Calculated properties

As measured, SiO2 (P42/mnm) has an optical gap of 8.75 eV (single crystal, 290 K, optical absorption threshold). Within PBE, beta-cristobalite SiO<sub>2</sub> (I-42d, tetragonal) is found to have a computed minimum direct band gap of 6.638 eV.
Within r2SCAN0, trigonal In<sub>4</sub>AlBN<sub>6</sub> (P3m1, trigonal) is found to have a computed minimum direct band gap of 2.029 eV.
GaAlN2 (P3m1) was studied in GW (G0W0@PBE), where its computed minimum direct band gap equals 4.080 eV.
Within PBE0@PBE, hexagonal NaNbO<sub>2</sub> (P6<sub>3</sub>/mmc, hexagonal) is found to have a computed minimum direct band gap of 3.078 eV.
Within rVV10, antifluorite Na2S (Fm-3m) (+1% biaxial strain in the (001) plane) is found to have a computed minimum direct band gap of 2.240 eV.
monoclinic LiYO<sub>2</sub> was studied in r2SCAN, where its computed minimum direct band gap equals 4.907 eV.
Within PBEsol, monoclinic Mg<sub>2</sub>Te<sub>3</sub>O<sub>8</sub> (C2/c, monoclinic) is found to have a computed minimum direct band gap of 3.401 eV.
Measurements on bulk MgSiAs2 (I-42d) find a band gap of 1.83 eV. Within HSEsol, the (110) surface of chalcopyrite MgSiAs<sub>2</sub> (slab thickness = 8.4 Å) is found to have a computed minimum direct band gap of 1.551 eV.